First-principles data

NbNiPt<sub>2</sub> (Pmmn, orthorhombic) by DFT-r2SCAN -> ΔE<sub>f</sub> -0.65 eV/atom
In<sub>3</sub>Ni<sub>2</sub> (P-3m1, trigonal) by BLYP (remark: doubtful: it includes the strain energy of another functional's geometry) -> ΔE<sub>f</sub> -0.04 eV/atom [experiment: formation enthalpy = -104 kJ/mol (at 298 K)]
GaLaNi<sub>2</sub>Si (P4/nmm, tetragonal) by DFT-r2SCAN -> ΔE<sub>f</sub> -0.69 eV/atom
uranyl fluoride (R-3m, rhombohedral) by DFT-r2SCAN (remark: doubtful: it includes the strain energy of another functional's geometry) -> ΔE<sub>f</sub> -3.49 eV/atom [experiment: formation enthalpy = -1653 kJ/mol]